DFT results

We ran SevenNet-0 (machine-learned potential) on zinc-blende boron monophosphide (F-43m) and found that its atomic volume is 11.6 Å³ per atom. In the lab, it shows a volume of 11.68 Å³/atom (diffraction).

When Sb substituting for Cu in SrCu3O4 (Pm-3n) (1 in 12) is calculated with BEEF-vdW, the substitutional energy is -0.75 eV.

We ran r2SCAN+rVV10 shifted to the HSE06 gap on triclinic C<sub>18</sub>H<sub>16</sub>N<sub>2</sub>O (P-1) and found that its optical absorption edge at 10 μm⁻¹ (direct transitions only) is 3.25 eV, its absorption coefficient at 589 nm from direct transitions is 0.00 per μm and its ideal solar cell efficiency for a 0.5 μm thick absorber with direct absorption only is 3.9 %.

When orthorhombic copper dinitrate (Pbca) is calculated with r2SCAN+U, the bulk modulus B is 36 GPa.